When tetragonal BaNPd [P42/mmc, No. 131] is calculated with r²SCAN, the worst-axis resistivity scaling figure of merit ρ0 × λ is 276 ×10⁻¹⁶ Ω m². We ran HSE06 with r2SCAN's spin-orbit shift on 1L-WTeSe/1L-WSeTe and found that its calculated band gap Eg of the bottom layer is 1.49 eV and its calculated band gap Eg of the top layer is 1.49 eV. We ran DD-RSH-CAM on substitutional beryllium on the boron site (BeB) in trigonal BBrO3Pb2 [P321, No. 150] (remark: further charges may be stable) and found that its (0/-) CTL above the VBM is 1.07 eV and its (0/-) CTL below the CBM is 4.19 eV. When monoclinic FeI2 [C2/m, No. 12] (T/K = 300) is calculated with r2SCAN+U+rVV10, the median vg (heat carriers, highest-κ direction) is 1.4 km s⁻¹ and the median lifetime of heat-carrying phonons along the direction of highest thermal conductivity is 4.9 ps. We ran r2SCAN+U on δ-Ce11O20 (remark: One compound that might be among its lowest competing phases, Ce16O27 (from the Materials Project, space group P1, with 86 atoms in its primitive cell), went uncalculated, so the energy above the hull may be too low) and found that its energy above hull (E_hull) is 0.0 meV/atom. When spinel MgO4Ti2 (under biaxial strain of +2% in the (110) plane) is calculated with LDA, the electronic DOS in a window of about ±0.4 eV centered on the Fermi energy is 0.591 states/eV per atom, the total energy per atom referenced to zero strain is 7.099 meV/atom and the average in-plane stress (tensile positive) is 5.363 GPa. We ran r2SCAN+rVV10 on a neutral missing magnesium atom (VMg) in rhombohedral ordered Mg0.5Hg0.5Te [R3m, No. 160] (Mg-rich growth conditions) and found that its ΔM_tot is 0.0 μ_B. When stillwellite-type BGeO5Pr [P31, No. 144] is calculated with r²SCAN (remark: signs depend on the cell's orientation), the Pockels tensor component r22 is -0.41 pm/V, the Pockels tensor component r51 is -0.37 pm/V, the Pockels tensor component r33 is 0.32 pm/V, the Pockels tensor component r11 is -0.27 pm/V, the Pockels tensor component r41 is -0.25 pm/V and the Pockels tensor component r13 is -0.15 pm/V. When tetragonal Mn2VZn (110) [P4/mmm, No. 123] (8.2-Å-thick slab) is calculated with r²SCAN (remark: doubtful), the net spin moment is 1.16 μB per atom. When cubic Al2RuTi [F-43m, No. 216] is calculated with PBEsol+DMFT, the largest lasting magnetic moment of any d shell in the paramagnetic regime is 0.042 μ_B and the maximum instantaneous local moment of a d shell is 1.615 μ_B. When Ga3Nd3O12Sc2 garnet is calculated with r²SCAN, the density ρ is 5.95 g/cm^3 and the formation energy ΔEcp relative to the most competing phases is -37 meV/atom. We ran r2SCAN shifted to the HSE06 gap on monoclinic BiO4Ru [C2/c, No. 15] and found that its refractive index at 589 nm for light polarized almost perpendicular to the bc plane is 3.60, its refractive index nb at 589 nm is 4.21 and its index of refraction at 589 nm for light polarized 5° from the c-axis is 4.99. When hexagonal CaZn2 [P6/mmm, No. 191] is calculated with r²SCAN, the worst-axis resistivity scaling figure of merit ρ0 × λ is 10.6 ×10⁻¹⁶ Ω m². When triclinic Co3O8Sr2 [P-1, No. 2] is calculated with r2SCAN+U, the elastic modulus c24 is 9.6 GPa, the elastic modulus c25 is 14.7 GPa, the elastic modulus c26 is 1.1 GPa, the elastic modulus c34 is 12.1 GPa, the elastic modulus c35 is 14.4 GPa and the elastic modulus c36 is -6.1 GPa. When Li16Cu32GaGe3Si12 [Im-3m] (wavelength: 633, thickness: 10) is calculated with PBEsol, from the optical spectrum, the plasma frequency of the conduction electrons is 5.99 eV. When NaAm(CO3)2 [Pmc21] is calculated with r²SCAN, the me* along a is 3.2 m_0 and the effective electron mass in the c direction is 32 m_0. We ran r²SCAN on CaMgAu4O8 [I-4] and found that its net spin moment is 0.00 μB per atom. We ran rev-vdW-DF2 on cubic BC4CuN4 [P-43m, No. 215] and found that its calculated energy gap is 3.28 eV. We ran r2SCAN+rVV10 on monoclinic KSe3 [C2, No. 5] and found that its shortest Se–Se distance is 2.35 angstrom and its nearest-neighbour bond length d(K–Se) is 3.26 angstrom. We ran r2SCAN+rVV10 on In(101) deposited on HfSi(111) and found that its work of separation is 1.66 J m⁻², its work of adhesion (limited to the metal's work of cohesion) is 1.03 J m⁻², its Young contact angle θY is 0 degrees and its film–substrate separation is 1.54 angstrom. When the (11-20) surface of CoPt2Pd [R-3m] (4.1 Å film) is calculated with HSE12, the electronic DOS in a window of about ±0.2 eV centered on the Fermi energy is 0.222 states/eV per atom, the spin polarisation in the vicinity of the Fermi level is 14.04 % and the largest atomic spin magnetic moment is 2.522 μ_B. We ran r²SCAN on orthorhombic CaO7Ti3 [Pnma, No. 62] and found that its mean LO phonon frequency ωLO is 76 meV. We ran r²SCAN on rhombohedral AgAuLaPd [R3m, No. 160] and found that its electronic density of states N(EF) with SO coupling is 0.39 per eV per atom. We ran Boltzmann equation in r2SCAN on cubic Fe2H12Li2LuY [F-43m, No. 216] (temperature: 300) and found that its average κL (r2SCAN, 300 K) is 3.19 W/m·K, its lowest principal lattice thermal conductivity at 300 K from the phonon Boltzmann equation with r2SCAN force constants is 3.19 W/m·K, its highest-to-lowest directional ratio of lattice thermal conductivity κl at 300 K obtained by solving the BTE with r2SCAN force constants is 1.00 and its mode-averaged phonon linewidth normalized by frequency at 300 K with the r2SCAN meta-GGA is 3.5 %.